DFT results

Calculations on TlAgSe₂ [P3̄1m, #162] with BLYP yield an average volume per atom of 36.1 Å³ per atom. In experiments on TlAgSe2 (P-31m), the volume is 28.01 Å³/atom (diffraction).